{"formula": "NaLi2H4S2NO8 (C2, 108 atoms per cell, 173 K, diffraction)", "source": "measured", "unit cell volume [Å³]": 1128}
{"formula": "AgInSe2 (chalcopyrite, I-42d, Z = 4, 751 K, X-ray powder diffraction)", "source": "measured", "unit cell volume [Å³]": 434}
{"formula": "PbTiO3 (cubic perovskite, Pm-3m, Z = 1, cubic phase)", "source": "measured", "unit cell volume [Å³]": 62.29}
{"formula": "MgGa (I41/a, Z = 16, diffraction)", "source": "measured", "unit cell volume [Å³]": 613.2}
{"formula": "Tl2ZnI4 (P21, 14 atoms per cell, diffraction)", "source": "measured", "unit cell volume [Å³]": 541.2}
{"formula": "Mg3Pr (BiF3 (DO3) type, Fm-3m, 16 atoms per cell)", "source": "measured", "unit cell volume [Å³]": 403.6}
{"formula": "CrH12PdN4O4 (I41/amd, Z = 4, diffraction)", "source": "measured", "unit cell volume [Å³]": 818.7}
{"formula": "BaAg2As2 (I4/mmm, Z = 2, 295 K, diffraction)", "source": "measured", "unit cell volume [Å³]": 230.2}
{"formula": "BN (zincblende, F-43m, Z = 4, X-ray powder diffraction)", "source": "measured", "unit cell volume [Å³]": 47.28}
{"formula": "LaPt (Cmcm, Z = 4)", "source": "measured", "unit cell volume [Å³]": 199.9}
{"formula": "Sn2Au (Pbca, Z = 8, diffraction)", "source": "measured", "unit cell volume [Å³]": 573.2}
{"formula": "H9C6SNO3 (Pna21, Z = 4, 173 K, diffraction)", "source": "measured", "unit cell volume [Å³]": 763}
{"formula": "LaCrAsO (P4/nmm, 8 atoms per cell, 300 K, diffraction)", "source": "measured", "unit cell volume [Å³]": 146.8}
{"formula": "C7H5NO5 (P-1, Z = 2, 120 K, diffraction)", "source": "measured", "unit cell volume [Å³]": 356.6}
{"formula": "ErZnPt (Pnma, 12 atoms per cell, single crystal, single-crystal X-ray diffraction)", "source": "measured", "unit cell volume [Å³]": 227}
{"formula": "Tl3AgTe2 (P21/c, 24 atoms per cell, diffraction)", "source": "measured", "unit cell volume [Å³]": 723.5}
{"formula": "TiIr3 (Pm-3m, 4 atoms per cell, diffraction)", "source": "measured", "unit cell volume [Å³]": 57.42}
{"formula": "CaPdBN (tetragonal, P4/nmm, 8 atoms per cell)", "source": "measured", "unit cell volume [Å³]": 108.4}
{"formula": "Er2SeO2 (P-3m1, Z = 1, diffraction)", "source": "measured", "unit cell volume [Å³]": 83.97}
{"formula": "Se (trigonal chain structure, P3121, 3 atoms per cell, x-ray diffraction)", "source": "measured", "unit cell volume [Å³]": 81.92}
{"formula": "PbWO4 (scheelite, I41/a, 24 atoms per cell, single crystal, X-ray diffraction)", "source": "measured", "unit cell volume [Å³]": 366.6}
{"formula": "K2IrBr6 (Fm-3m, Z = 4, 270 K, synchrotron powder XRD)", "source": "measured", "unit cell volume [Å³]": 1090}
{"formula": "BaAu2 (P6/mmm, Z = 1, diffraction)", "source": "measured", "unit cell volume [Å³]": 82.32}
{"formula": "Er2Te4SO14 (P-1, 42 atoms per cell, 100 K, diffraction)", "source": "measured", "unit cell volume [Å³]": 589.1}